We ran r2SCAN+rVV10 on cubic AuAgCs2Cl6 (Fm-3m, no. 225) and found that its calculated E_g is 0.00 eV.
When monoclinic Al2Ge2O7 (C2/m, no. 12) is calculated with HSE06 hybrid DFT, the calculated E_g is 5.74 eV.
We ran HSE06 hybrid DFT on monoclinic ordered GeTe0.5Se0.5 (Cm, no. 8) and found that its calculated E_g is 0.90 eV.
Measurements on unstrained Li3Sb (β, Fm-3m) find a band gap of 1.25 eV. When cubic Li3Sb (Fm-3m, no. 225) (+1.6% uniaxial strain along [110]) is calculated with GW (G0W0 from PBEsol), the calculated E_g is 1.18 eV.
We ran r2SCAN meta-GGA on rhombohedral ordered AlAs0.5Sb0.5 (R3m, no. 160) (+0.8% biaxial strain in the (0001) plane) and found that its calculated E_g is 0.74 eV.
When orthorhombic Ta4AgLaO12 (Amm2, no. 38) is calculated with HSE06 hybrid DFT, the calculated E_g is 3.34 eV.
We ran DFT-LDA on Cs2PtC2 (P-3m1) and found that its calculated E_g is 1.19 eV.
In experiments on ScAs (Fm-3m) at ambient pressure, the band gap is 0 eV (metallic, no gap). When NaCl-type ScAs (at 15 GPa) is calculated with DFT (PBE), the calculated E_g is 0.00 eV.